| Compound | Space group | System | Functional | Result | measured |
|---|---|---|---|---|---|
| L12 Pd$_3$Pb | - | - | DFT (PBEsol) | cell volume per atom 16.5 Å³ per atom | volume = 16.16 Å³/atom (diffraction) |
| rhombohedral Li5 Zr2 | R-3m | - | PW91 | lowest zone-center optical phonon frequency (negative if imaginary) 87.47 cm⁻¹ | - |
| perovskite-type RbNbO$_3$ | Amm2 | - | r2SCAN meta-GGA | mass per unit volume 5.45 g/cm³; decomposition energy (negative if stable) 28 meV atom⁻¹; cohesive energy 5.84 eV per atom | - |
| cubic Nb6 Sb1 Sn1 | Pm-3 | - | PET-OMAD | temperature derivative of pressure at constant volume and 300 K from a machine-learned interatomic potential 4.05 MPa/K | - |
| rhombohedral Br2 Hg1 | R-3m | - | DFT-LDA | cell volume per atom 27.8 Å³ per atom | Br2 Hg1 (Cmc21): volume = 32.73 Å³/atom (diffraction) |
| rhombohedral Cl3 Zr1 | R-3c | - | r2SCAN+rVV10 | mass per unit volume 3.30 g/cm³; decomposition energy (negative if stable) 110 meV atom⁻¹; cohesive energy 4.48 eV per atom; electronic density of states at the Fermi level N(E$_F$) 0.27 per eV per atom | Cl3 Zr1 (phase not stated): density = 3.05 g/cm³ |
| zinc-blende InP | F-43m | at 6 GPa | rSCAN | cell volume per atom 23.9 Å³ per atom | InP (F-43m) at ambient pressure: volume = 25.27 Å³/atom (diffraction) |
| orthorhombic BaCO$_3$ | Pnma | - | DFT (PBE) | cell volume per atom 15.8 Å³ per atom | volume = 15.19 Å³/atom (diffraction) |
| monoclinic Al1 N4 Sc2 Y1 | P2/m | Ga$_\text{Al}$ center, site fraction 1/4 | PET-OMat-S (machine-learned potential) | substitution energy E$_{sub}$ 1.77 eV | - |
| tetragonal Sr$_2$ZnMoO$_6$ | - | - | r2SCANh | cell volume per atom 12.3 Å³ per atom | volume = 12.46 Å³/atom (diffraction) |
| Br6 Cs2 Pt1 | - | (110) surface slab, around 8 angstroms thick, outermost bromine swapped out for hydrogen | HSE06 hybrid DFT | CBM depth below vacuum 2.61 eV | - |
| rock-salt NaBr | Fm-3m | (001) surface, 14.8 Å film | HSE06@PBE | calculated minimum direct band gap 5.367 eV | bulk NaBr (Fm-3m): optical gap = 6.7 eV (lowest absorption peak) |